Simulation summary

* Re3SiAs6 in I4/mmm, no. 139: r²SCAN+rVV10 D_calc 10.44 g cm⁻³, energy above the lowest-energy combination of other phases 15 meV per atom, E_coh 4.86 eV atom⁻¹
* Bi2Au3K2Rb in R-3m, no. 166: r²SCAN+rVV10 magnetization M 0.00 μB/atom
* Ba7Ir4 in I-43m: r2SCAN D_calc 7.46 g cm⁻³, E_coh 3.74 eV atom⁻¹, density of states at the Fermi energy 0.61 per eV per atom
* magnesium indium telluride in R-3m, no. 166: r²SCAN+rVV10 D_calc 5.31 g cm⁻³, energy above the lowest-energy combination of other phases 11 meV per atom, E_coh 3.04 eV atom⁻¹ [measured: MgIn2Te4 (β-Cu2HgI4 type, I-42m): density 5.39 g/cm³]
* fluorite calcium fluoride, under an applied pressure of 4 GPa: r2SCAN average volume per atom 12.9 Å³/atom [measured: CaF2 (Fm-3m) at ambient pressure: volume 13.59 Å³/atom (diffraction)]
* KTiF5 in P4/m: r2SCAN calculated VBM–CBM gap 4.55 eV
* BiLi3BrCl5 in P1, no. 1: PBEsol D_calc 3.61 g cm⁻³
* titanium monosilicide in Fm-3m, no. 225: SevenNet-0 (machine-learned potential) average volume per atom 16.6 Å³/atom
* YGe2TaO8 in I-4: HSE06@PBE calculated VBM–CBM gap 5.36 eV
* hexagonal lanthanum oxysulfide, +1.5% (0001) biaxial strain: HSE06@PBE calculated VBM–CBM gap 4.46 eV
* V2NaKN4 in Pmma, no. 51: r²SCAN+rVV10 D_calc 3.38 g cm⁻³, energy above the lowest-energy combination of other phases 33 meV per atom, E_coh 4.82 eV atom⁻¹
* Ti3ZrN4 in Pm-3m, no. 221: PET-OMAD-S (machine-learned potential) E_form -1.90 eV atom⁻¹